- HfV2 (C15 Laves, Fd-3m, 24 atoms per cell, 298 K): cell volume (lab-measured) 405.2 Å³
- HfHg3Se2Cl6 (P21/c, Z = 2, diffraction): cell volume (lab-measured) 650.4 Å³
- PCl5 (P4/n, 24 atoms per cell): cell volume (lab-measured) 648.3 Å³
- CdBiClO2 (P21/m, 10 atoms per cell, 293 K, diffraction): cell volume (lab-measured) 186.5 Å³
- NaEuH6C2SO10 (P-1, Z = 2, 100 K, diffraction): cell volume (lab-measured) 447.1 Å³
- Sr9Cr5O18 (Cmc21, 128 atoms per cell, diffraction): cell volume (lab-measured) 1754 Å³
- Mn3AgN (Pm-3m, 5 atoms per cell, 295 K): cell volume (lab-measured) 64.94 Å³
- SrMn2V2O8 (tetragonal, SrNi2V2O8 type, I41cd, Z = 8, powder X-ray diffraction): cell volume (lab-measured) 1344 Å³
- Sm3InS6 (Pnnm, Z = 4, diffraction): cell volume (lab-measured) 878.1 Å³
- SrFe12O19 (P63/mmc, Z = 2, 293 K, diffraction): cell volume (lab-measured) 691.8 Å³
- Mn (α, I-43m, 58 atoms per cell, quenched from 500 C, X-ray diffraction): cell volume (lab-measured) 707.6 Å³
- Cs2TiF6 (cubic, Fm-3m, 36 atoms per cell, X-ray diffraction): cell volume (lab-measured) 719.3 Å³